Computed values

* Os2B3 (P6_3/mmc): DFT-r2SCAN volume per atom 10 Å^3/atom
* V2Rh (C2/m): DFT-PBEsol volume per atom 13 Å^3/atom
* TaNbV3 (Cm): r2SCAN+SOC volume per atom 15 Å^3/atom
* LaRu3B2 (P6/mmm): revTPSS volume per atom 13 Å^3/atom [experimental value: volume = 13.63 Å³/atom (diffraction)]
* Mg2(SO4)S (P2_1/c): r2SCAN+rVV10 volume per atom 14 Å^3/atom
* Ba2Mg2Sb2O (P6_3/mmc): r2SCAN+rVV10 volume per atom 28 Å^3/atom
* PF3 (Ama2), P = 1.5 GPa: r2SCAN+D3(BJ)-ATM volume per atom 15 Å^3/atom
* C12H26N6O8 (P-1): r2SCAN+rVV10 volume per atom 8 Å^3/atom [experimental value: volume = 8.24 Å³/atom (100 K, diffraction)]
* C7H5N3O6 (P-1): r2SCAN+rVV10 volume per atom 10 Å^3/atom [experimental value: volume = 10.99 Å³/atom (293 K, diffraction)]
* TiSnO4 (Pmn21): DFT-r2SCAN volume per atom 11 Å^3/atom
* Dy5AsSe5 (C2/m): r2SCAN+rVV10 volume per atom 25 Å^3/atom
* Ag16PtIn15Te24Se8 (P1): r2SCAN+rVV10 volume per atom 32 Å^3/atom
* Si3BN5 (P-3): DFT-r2SCAN volume per atom 10 Å^3/atom
* C2N2S2Se (Pnma), at 0.5 GPa: r2SCAN+D4 volume per atom 19 Å^3/atom [experimental value: C2N2S2Se (Pnma) at ambient pressure: volume = 20.37 Å³/atom (diffraction)]
* TaNbMn2Ni4 (P4/nmm), m/n superlattice, m = 2, n = 2: DFT-PBEsol volume per atom 12 Å^3/atom
* PdSeO3 (P2_1/m): vdW-DF-cx volume per atom 15 Å^3/atom [experimental value: volume = 15.14 Å³/atom (193 K, diffraction)]